Computed values

Crystal, Space group, Method, Result, observed
LuNbO4, F-43m, BEEF-vdW, shear modulus (Hill average) 10.25 GPa; Young's modulus (Hill average) 29.26 GPa; elastic constant C11 75.71 GPa; elastic constant C12 62.04 GPa; elastic constant C44 13.46 GPa, -
Ni3Sb, I4/mmm, "r2SCAN, at 300 K with vibrations", volume at 300 K with vibrations by r2SCAN 12.76 Å³ per atom, Ni3Sb (Pmmn): volume = 13.02 Å³/atom (diffraction)
CrB2, R-3m, DFT-r2SCAN, energy of formation -0.3 eV per atom, CrB2 (P6/mmm): formation enthalpy = -130 kJ/mol (298 K)
GeAsTe3, P-31m, r2SCAN+rVV10, gap slope with pressure -61.5 meV/GPa; calculated gap slope with log volume 1.49 eV; calculated least direct gap slope with log volume 3.32 eV; hydrostatic bulk modulus 24.2 GPa, -
SrMnN2, P2_1/c, DFT-HSE06, calculated least direct gap 1.24 eV, -
AgPtF6, C2/m, DFT-r2SCAN, energy above hull 25 meV/atom; cohesive energy 3.18 eV/atom; density 5.87 g/cm³; formation energy with spin-orbit coupling -1.475 eV/atom, -
AgAl(SO4)2, C2/m, DFT-r2SCAN, elastic constant (C46) 21.6 GPa, -
RhPd5, P4/mmm, DFT-r2SCAN, volume 15 Å³ per atom, -